DFT (r2SCAN) gives TiNb$_{2}$Ge (P4$_{2}$/mmc) a net magnetic moment μ of 0.19 μB per atom.

DFT (r2SCAN) gives LiGeB (F-43m) a net magnetic moment μ of 0.00 μB per atom.

r²SCAN+U predicts that Mn$_{2}$TiO$_{5}$ (Cmc2$_{1}$) has a calculated density of 4.31 g/cm³ and a ΔE vs. competing phases of 51 meV per atom.

DFT (r2SCAN) gives Ta$_{3}$WC$_{3}$ (R3m) a formation energy of -0.55 eV atom⁻¹.

DFT (r2SCAN) predicts that zinc thioaluminate (R-3m) (gap: HSE06, wavelength: 589, thickness: 500) has a calculated E$_{P}$ at the smallest direct gap of 0.00 eV.

DD-RSH-CAM with spin-orbit coupling predicts that zinc selenocyanate (P2$_{1}$2$_{1}$2$_{1}$) has a calculated band-gap energy of 6.41 eV.

DFT (PBEsol) gives tantalum digermanide (I4/mmm) (at 3 GPa) a softest optical mode frequency at q = 0 (negative if unstable) of 176.1 1/cm.

r²SCAN, of the electrons alone gives cesium trifluoride (R-3m) an optical birefringence of 0.647 and a real part of the refractive index of 1.669.

DFT (PBEsol) predicts that Al$_{2}$BAs$_{3}$ (P3m1) has a softest optical mode frequency at q = 0 (negative if unstable) of 61.28 1/cm, a Tr(κ$_{L}$)/3 at 300 K of 29.44 W/(m·K), a κ$_{lat}$ ⊥ c at 300 K of 31.85 W/(m·K), a κ$_{L}$ along the c axis at 300 K of 24.61 W/(m·K) and a κ$_{l}$,avg (300 K, no isotope scattering) of 29.61 W/(m·K).

r²SCAN+rVV10 predicts that Ga$_{2}$SnTe$_{3}$ (R3m) has a V/N of 32.5 Å^3/atom.

DFT (r2SCAN) gives Cr$_{3}$CAs (Cmcm) a calculated density of 6.41 g/cm³, a ΔE vs. competing phases of 57 meV per atom, an atomization energy per atom of 4.30 eV atom⁻¹ and a density of states at the Fermi level of 0.31 per eV per atom.

r²SCAN+rVV10 predicts that LiBiO$_{2}$ (Cc) has a V/N of 14.3 Å^3/atom. Measurements on LiBiO2 (Ibam) find a volume of 14.51 Å³/atom (diffraction).

r²SCAN+rVV10 gives Sc$_{3}$CNF$_{2}$ (P2/m) a V/N of 12.5 Å^3/atom.

DFT (r2SCAN) gives KBaAu$_{4}$ (P6/mmm) a phonon-limited resistivity at 300 K along the most conductive direction (r2SCAN) of 14.81 μΩ·cm, a ρ$_{max}$/ρ$_{min}$ over crystal directions in r2SCAN of 3.73, a r2SCAN electron-phonon resistivity at 77 K in the Ziman approximation of 4.50 μΩ·cm, a r2SCAN relative temperature coefficient of the electron-phonon resistivity, d(ln ρ)/dT, at 300 K of 0.34 % per K, a Drude scattering time τ at 300 K of 14.6 fs and a plasma energy ħω_p (r2SCAN) of 4.14 eV.

DFT (r2SCAN) predicts that the SrRhGe (2 0 1) surface (Pnma) has a surface energy σ of 0.76 J/m^2.

DFT (r2SCAN) gives Nb$_{2}$RuB$_{2}$H (P4/mbm) a formation energy of -0.55 eV atom⁻¹.